Experimental results

composition	unit cell volume (measured)
SnPb2O4 (PbPb2O4 type, P42/mbc, Z = 4)	482 Å³, or 17.21 Å³ per atom
Sb2O3 (alpha, cubic senarmontite, Fd-3m, 80 atoms per cell, 300 K, powder neutron diffraction)	1386 Å³, or 17.33 Å³ per atom
PuSb (NaCl type, Fm-3m, Z = 4)	241.2 Å³, or 30.15 Å³ per atom
KHoF4 (P31, Z = 18, 293 K, diffraction)	1779 Å³, or 16.47 Å³ per atom